Computed values

r²SCAN predicts that Ba3Si23 (space group Pm-3n) has a volume per atom of 21 Å³ per atom. r²SCAN+rVV10 gives Zr3TiS8 (space group R-3m) (at 4 GPa) a volume per atom of 21 Å³ per atom. CHGNet 0.3.0 (machine-learned potential) gives Ge3Si (space group P2_1/m) (+2% biaxial strain parallel to (001)) a volume per atom of 23 Å³ per atom. r²SCAN+rVV10 gives La2MnSnSe5 (space group Cmc21) a volume per atom of 26 Å³ per atom. WC gives CuF3 (space group R-3c) (-2.4% biaxial strain in the (10-10) plane) a volume per atom of 11 Å³ per atom. r²SCAN gives FeCo14Ni (space group Amm2) a volume per atom of 11 Å³ per atom. HSE12 gives Ba2HfTiRh2P4 (space group C222) a volume per atom of 21 Å³ per atom. PET-OMAD-S (machine-learned potential) gives Hf4ZrRh (space group P4/mmm) (uniaxial [001] strain of -1%) a volume per atom of 20 Å³ per atom. N12 gives SrPbP (space group P4/nmm) a volume per atom of 29 Å³ per atom. r²SCAN predicts that La2Pt2Au (space group P4/mbm) has a volume per atom of 24 Å³ per atom. r²SCAN gives NiAs-type BaO (space group P63/mmc) a volume per atom of 21 Å³ per atom. r²SCAN gives YSc3Al4Pb4 (space group Cm) a volume per atom of 23 Å³ per atom. vdW-DF3-opt2 predicts that Zr4NiPtGe2Si2 (space group Cm) has a volume per atom of 17 Å³ per atom. r²SCAN predicts that laurite (RuS2) has a volume per atom of 15 Å³ per atom. As measured, RuS2 (Pa-3) has a volume of 14.72 Å³/atom (diffraction). BEEF-vdW gives CoNi2 (space group P-3m1) a volume per atom of 11 Å³ per atom. r²SCAN gives BaNp(PO4)2 (space group C2/c) a volume per atom of 13 Å³ per atom. r²SCAN+rVV10 predicts that TiMo2Se4S2 (space group P3m1) has a volume per atom of 21 Å³ per atom. SG4 predicts that Cd5Mg3S7Te (space group Cm) has a volume per atom of 25 Å³ per atom. r²SCAN gives LaRh2Zn4 (space group P4_2/mnm) a volume per atom of 17 Å³ per atom. MACE-MPA-0+D3(BJ) (machine-learned potential) predicts that Cs2BiSbO4 (space group C2) (remark: doubtful: it relaxed to a cell whose proportions differ from the given one's by over 8%) has a volume per atom of 24 Å³ per atom. r²SCAN gives Bi4V2O11 (space group C2) a volume per atom of 14 Å³ per atom. r²SCAN+U gives Ce2U3O10 (space group P-1) a volume per atom of 14 Å³ per atom. r²SCAN+rVV10 predicts that Sb3As2 (space group R-3m) has a volume per atom of 25 Å³ per atom. r²SCAN predicts that Pd5Bi2Se2 (space group C2/m) has a volume per atom of 22 Å³ per atom.